Calculated properties

Hf6Pd7Al16 (Fm-3m) by r2SCAN => volume 16 Å³/atom
SbS2 (C2/m) by MACE-MPA-0+D3(BJ) (machine-learned potential) => volume 23 Å³/atom
ordered Ba0.5Sr0.5Ga (Amm2) by r2SCAN => plasma frequency 2.40 eV, rms Fermi velocity 2.79 ×10⁵ m/s, resistivity times mean free path 25.4 ×10⁻¹⁶ Ω m², lowest plasma frequency 1.65 eV, highest plasma frequency 2.94 eV, resistivity times mean free path along best axis 17.2 ×10⁻¹⁶ Ω m²
Zr3GeO8 (I-42m), (001) surface plane, top layer 2 O, then ZrGe, from the bulk band edges by HSE06 => surface electron affinity 2.9 eV
ZrNi6Si6 (P6/mmm) by Meep, on r2SCAN => wire-grid extinction ratio at 248 nm 38.3 dB, wire-grid transmittance at 248 nm 43 %
ThCr2Si2-type PrNi2As2, (103) surface plane, top layer Ni, then As by r2SCAN => work function 3.9 eV
La4SbAsSe2 (P2/m) by r2SCAN+rVV10 => bulk modulus 69 GPa
RbBeCl3 (C2/m) by r2SCAN+rVV10 => quadrupole coupling size (Be) 0.314 MHz, highest NQR line (Be) 0.178 MHz
Ba12Zn6Al (Im-3) by r2SCAN => net moment 0.1 μB/atom
Ca4PuH10 (R-3m) by r2SCAN => volume 13 Å³/atom
TaPt2Pd (Pmmn) by LAK (remark: doubtful: it includes the strain energy of another functional's geometry) => energy of formation -0.7 eV/atom
BaTa2N4 (Cc) by r2SCAN => calculated least direct gap 3.02 eV, calculated band gap with spin-orbit coupling 2.89 eV
CsInSe (P4/nmm) by HSE06 => calculated smallest direct gap 1.038 eV, median energy of the optical transitions 4.067 eV
Cu2PtNiAl2 (P4mm) by r2SCAN => lowest optical phonon at the zone centre (negative if imaginary) 105.6 cm⁻¹
Cd2SiO4 (I-42m) by r2SCAN+D3(BJ)-ATM => energy of formation -2.0 eV/atom
Ta2In2CS2 (R-3m), (0001) surface plane by r2SCAN+rVV10 => surface energy 0.3 J/m2
Ga2HfCl6 (P-31m) by r2SCAN+rVV10 shifted to the HSE06 gap => refractive index at 589 nm (across c) 2.15, refractive index at 589 nm (along c) 1.92
skutterudite IrAs3(100) on tetragonal PrOCl(001) by r2SCAN+rVV10 with HSE06 band edges (remark: 4f levels left out) => valence offset (film less substrate) 2.86 eV, conduction offset (film less substrate) -2.30 eV
BaSm2S4 (Pnma) by r2SCAN+rVV10 => elastic constant (C44) 40.6 GPa, elastic constant (C55) 24.8 GPa, elastic constant (C66) 34.2 GPa
orthorhombic ZnSiN2 (Pna21), +1% biaxial (001) strain at constant perpendicular cell length by r2SCAN+D3(BJ) => lowest optical phonon at the zone centre (negative if imaginary) 143.9 cm⁻¹, mean electronic relative permittivity 4.806, long-wavelength refractive index (mean over directions) 2.192; vs observed: ZnSiN2 (Pna21): refractive index = 2.18 (film, at 676.4 nm, in the basal plane, TM guided mode, assumed to be n_y)
ZnAl2Se2S2 (C2) by r2SCAN => highest phonon frequency 469 cm-1, highest longitudinal phonon frequency at gamma 469 cm-1, mean phonon frequency 231 cm-1, Debye temperature of the mean phonon frequency 444 K, widest phonon gap 28 cm-1, zero point energy 43.0 meV/atom
ilmenite-type ZnSnO3 by r2SCAN => lowest optical phonon at the zone centre (negative if imaginary) 118.4 cm⁻¹, mean electronic relative permittivity 4.254, long-wavelength refractive index (mean over directions) 2.062, birefringence (extraordinary less ordinary index) -0.071
C15 TaCo2 (Fd-3m) by r2SCAN0 => volume 14 Å³/atom; vs observed: volume = 12.59 Å³/atom (diffraction)
ScAuO2 (P63/mmc), (0001) in-plane biaxial strain of +0.5% by PBEsol => lattice constant a 3.229 Å, lattice constant c 12.09 Å, density 8.333 g/cm³, mean distance to the nearest neighbour 2.053 Å, shortest distance from Au to its first shell of neighbours 2.034 Å, longest distance from Au to its first shell of neighbours 2.034 Å